Computed values

DFT (r2SCAN) run on U2Re in C2/m, monoclinic finished: largest site-resolved magnetic moment = 0.87 μB, magnetization = 0.00 T, modulus of the electron spin polarization P(E_F) = 0.00 %
r2SCAN+rVV10 run on ScTe in P-6m2, hexagonal finished: largest site-resolved magnetic moment = 0.46 μB, magnetization = 0.20 T, modulus of the electron spin polarization P(E_F) = 14 %, energy gain of the FM state over the most stable alternative spin configuration = 35 meV per magnetic atom
DFT (r2SCAN) run on CoPd in P4/mmm, tetragonal finished: largest site-resolved magnetic moment = 2.17 μB, magnetization = 1.06 T, modulus of the electron spin polarization P(E_F) = 64 %, energy gain of the FM state over the most stable alternative spin configuration = 72 meV per magnetic atom; vs measured: CoPd (alloy, Fm-3m): ordered moment 2 μB (for Co, neutron diffuse scattering), saturation moment per atom 1.165 μB (magnetic induction)
DFT (r2SCAN) run on Sc3ZnGa3 in C2/m, monoclinic finished: largest site-resolved magnetic moment = 0.13 μB, magnetization = 0.05 T, modulus of the electron spin polarization P(E_F) = 16 %, energy gain of the FM state over the most stable alternative spin configuration = 4 meV per magnetic atom
DFT (r2SCAN) run on Ca5As3 in P63/mcm, hexagonal (remark: the magnetic order is undecided) finished: largest site-resolved magnetic moment = 0.06 μB, magnetization = 0.05 T, modulus of the electron spin polarization P(E_F) = 4 %
r2SCAN+U run on Mg4CoV3P16O48 in P-1, triclinic (remark: the magnetic order is undecided) finished: largest site-resolved magnetic moment = 2.64 μB, magnetization = 0.08 T, energy gain of the FM state over the most stable alternative spin configuration = -1 meV per magnetic atom
DFT (r2SCAN) run on CaPr2ErZn2 in P4/mmm (remark: 4f moments left out; the magnetic order is undecided) finished: largest site-resolved magnetic moment = 0.24 μB, magnetization = 0.00 T, modulus of the electron spin polarization P(E_F) = 0.00 %, energy gain of the FM state over the most stable alternative spin configuration = -8 meV per magnetic atom
DFT (r2SCAN) run on ZrMn4Si2 in P42/mnm, tetragonal finished: largest site-resolved magnetic moment = 2.83 μB, magnetization = 0.00 T, modulus of the electron spin polarization P(E_F) = 0.00 %, energy gain of the FM state over the most stable alternative spin configuration = -202 meV per magnetic atom
DFT (PBEsol) run on Ba2CeTcO6 in Fm-3m, cubic finished: largest site-resolved magnetic moment = 1.37 μB, magnetization = 0.00 T, energy gain of the FM state over the most stable alternative spin configuration = -89 meV per magnetic atom
DFT (r2SCAN) run on UPdSb2 in P4/nmm, tetragonal finished: largest site-resolved magnetic moment = 2.45 μB, magnetization = 0.00 T, modulus of the electron spin polarization P(E_F) = 0.00 %, energy gain of the FM state over the most stable alternative spin configuration = -142 meV per magnetic atom
r2SCAN+U run on CuAmO2 in P63/mmc, hexagonal finished: largest site-resolved magnetic moment = 5.44 μB, magnetization = 0.00 T, energy gain of the FM state over the most stable alternative spin configuration = -3 meV per magnetic atom
DFT (r2SCAN) run on Ti4Fe5Sb4 in P-43m (remark: the magnetic order is undecided) finished: largest site-resolved magnetic moment = 2.65 μB, magnetization = 0.28 T, modulus of the electron spin polarization P(E_F) = 49 %, energy gain of the FM state over the most stable alternative spin configuration = -1 meV per magnetic atom
r2SCAN+rVV10 run on Co3TiS5 in P-3m1, trigonal finished: largest site-resolved magnetic moment = 1.99 μB, magnetization = 0.00 T, modulus of the electron spin polarization P(E_F) = 0.00 %
DFT (r2SCAN) run on CaGd7Al7SiO24 in P1, triclinic (remark: the magnetic order is undecided) finished: largest site-resolved magnetic moment = 6.87 μB, magnetization = 0.20 T, energy gain of the FM state over the most stable alternative spin configuration = -2 meV per magnetic atom
r2SCAN+U run on Cs3Cu5Mg3F24 in Cm (remark: the magnetic order is undecided) finished: largest site-resolved magnetic moment = 1.23 μB, magnetization = 0.04 T, energy gain of the FM state over the most stable alternative spin configuration = -62 meV per magnetic atom
r2SCAN+U run on FePtO2 in R-3m, rhombohedral finished: largest site-resolved magnetic moment = 3.92 μB, magnetization = 0.00 T, modulus of the electron spin polarization P(E_F) = 0.00 %, energy gain of the FM state over the most stable alternative spin configuration = -32 meV per magnetic atom
DFT (r2SCAN) run on CaRuO4 in P-1, triclinic finished: largest site-resolved magnetic moment = 0.80 μB, magnetization = 0.00 T, energy gain of the FM state over the most stable alternative spin configuration = -17 meV per magnetic atom
HSE06+D3 run on In2Sn25S51 in P3, trigonal (remark: the magnetic order is undecided) finished: largest site-resolved magnetic moment = 0.11 μB, magnetization = 0.01 T
DFT (r2SCAN) run on Zr3Cu5 in P1 (remark: the magnetic order is undecided) finished: largest site-resolved magnetic moment = 0.25 μB, magnetization = 0.04 T, modulus of the electron spin polarization P(E_F) = 3 %
r2SCAN+U run on Ba2Sr6Ti5Re3O24 in C2/m finished: largest site-resolved magnetic moment = 1.09 μB, magnetization = 0.00 T, energy gain of the FM state over the most stable alternative spin configuration = -105 meV per magnetic atom
r2SCAN+U run on FeTi6GeO16 in Pmmn, orthorhombic finished: largest site-resolved magnetic moment = 3.37 μB, magnetization = 0.00 T, energy gain of the FM state over the most stable alternative spin configuration = -12 meV per magnetic atom
DFT (r2SCAN) run on SrPrTc2O5N in C2 (remark: 4f moments left out) finished: largest site-resolved magnetic moment = 1.14 μB, magnetization = 0.00 T, energy gain of the FM state over the most stable alternative spin configuration = -178.3 meV per magnetic atom
DFT (r2SCAN) run on Cu3O(BO3)F in P21/c finished: largest site-resolved magnetic moment = 0.68 μB, magnetization = 0.00 T, energy gain of the FM state over the most stable alternative spin configuration = -15.6 meV per magnetic atom
DFT (r2SCAN) run on Fe3Co in P4/mmm, tetragonal finished: largest site-resolved magnetic moment = 2.90 μB, magnetization = 2.50 T, modulus of the electron spin polarization P(E_F) = 22 %; vs measured: Fe3Co (phase not stated): saturation magnetisation 2.504 T (298 K)